compound, symmetry, system, functional, remark, result, experimental value
IrRuSnZr, "I-4m2, tetragonal", -, r²SCAN, -, E above hull 93 meV/atom; atomization energy per atom 6.23 eV atom⁻¹; Fermi-level density of states 0.25 per eV per atom; unrenormalized Sommerfeld coefficient γ0 2.36 mJ/(mol K²); crystal density 12.32 g/cm^3; ΔHf (incl. SOC) -0.620 eV atom⁻¹, -
CaLa4Y, "P4/mmm, tetragonal", -, r²SCAN, -, E above hull 25 meV/atom; atomization energy per atom 3.63 eV atom⁻¹; Fermi-level density of states 1.08 per eV per atom; unrenormalized Sommerfeld coefficient γ0 15.36 mJ/(mol K²); crystal density 4.96 g/cm^3, -
(100)-oriented AuHfNb surface, "P4/nmm, tetragonal", 3.4 Å thick film, PBEsol+DMFT, -, Sommerfeld coefficient γ 5.676 mJ/(mol K²), -
MoTa3V, "C2/m, monoclinic", -, r²SCAN, -, E above hull 48 meV/atom; atomization energy per atom 6.93 eV atom⁻¹; Fermi-level density of states 0.80 per eV per atom; unrenormalized Sommerfeld coefficient γ0 9.50 mJ/(mol K²); crystal density 13.67 g/cm^3; ΔHf (incl. SOC) -0.098 eV atom⁻¹, -
CaIrGa3Al, Pmma, -, r²SCAN, -, E above hull 103 meV/atom; atomization energy per atom 4.12 eV atom⁻¹; Fermi-level density of states 0.20 per eV per atom; unrenormalized Sommerfeld coefficient γ0 2.88 mJ/(mol K²); crystal density 7.06 g/cm^3; ΔHf (incl. SOC) -0.562 eV atom⁻¹, -
ordered Sn0.25Ge0.25Si0.5, "I-42d, tetragonal", -, r²SCAN, -, heat capacity at 50 K and constant volume 5.7 J/(mol K); heat capacity at 100 K and constant volume 11.7 J/(mol K); heat capacity at 200 K and constant volume 19.0 J/(mol K); heat capacity at 298 K and constant volume 21.9 J/(mol K); heat capacity at 600 K and constant volume 24.1 J/(mol K); heat capacity at 1000 K and constant volume 24.6 J/(mol K), -
AuGaLaY, "F-43m, cubic", -, r²SCAN, -, E above hull 115 meV/atom; atomization energy per atom 4.30 eV atom⁻¹; Fermi-level density of states 0.50 per eV per atom; unrenormalized Sommerfeld coefficient γ0 4.68 mJ/(mol K²); crystal density 8.11 g/cm^3; ΔHf (incl. SOC) -0.724 eV atom⁻¹, -
vanadium(IV) selenide (VSe2), "P42/mnm, tetragonal", -, PBEsol+DMFT, -, Sommerfeld coefficient γ 11.472 mJ/(mol K²), -
HfMo2, "P63/mmc, hexagonal", -, r²SCAN, -, E above hull 8 meV/atom; atomization energy per atom 6.03 eV atom⁻¹; Fermi-level density of states 0.55 per eV per atom; unrenormalized Sommerfeld coefficient γ0 3.87 mJ/(mol K²); crystal density 11.43 g/cm^3; ΔHf (incl. SOC) -0.160 eV atom⁻¹, "HfMo2 (Fd-3m): formation enthalpy = -19.2 kJ/mol (powder, high-temperature direct synthesis calorimetry); HfMo2 (phase not stated): density = 11.5 g/cm³ (approximate)"
"a-SiBON (30.4 at.% Si, 6.7 at.% B, 47.2 at.% O and 15.7 at.% N)", -, -, r2SCAN+rVV10, a learned potential made the glass; the cells have voids, lattice vibrational entropy at 300 K 1.47 k_B per atom; ZPVE 111 meV/atom, -
CuGa2LaPt, "P4/nmm, tetragonal", -, r²SCAN, -, E above hull 13 meV/atom; atomization energy per atom 4.63 eV atom⁻¹; Fermi-level density of states 0.63 per eV per atom; unrenormalized Sommerfeld coefficient γ0 7.40 mJ/(mol K²); crystal density 9.36 g/cm^3; ΔHf (incl. SOC) -0.792 eV atom⁻¹, -
NaFe4Sb12, Im-3, "double counting: fixed, bands: pbesol, kelvin: 600", "PBEsol+DMFT at 600 K with a fixed double counting, paramagnetic", -, "paramagnetic DMFT band gap 0.0 eV; mass enhancement m*/m from DFT+DMFT 1.75; DMFT-calculated electronic heat capacity coefficient per f.u. 148.0 mJ/(mol K²); maximum persistent local moment μ_loc (one Cartesian component, paramagnetic DMFT) 0.84 Bohr magnetons; largest DMFT instantaneous local moment m_inst along the spin quantisation axis 1.81 Bohr magnetons", "NaFe4Sb12 (Im-3): band gap = 0 eV (a metal, no gap), Sommerfeld coefficient = 145 mJ/(mol K²) (below 14 K, from the heat capacity, on a polycrystal)"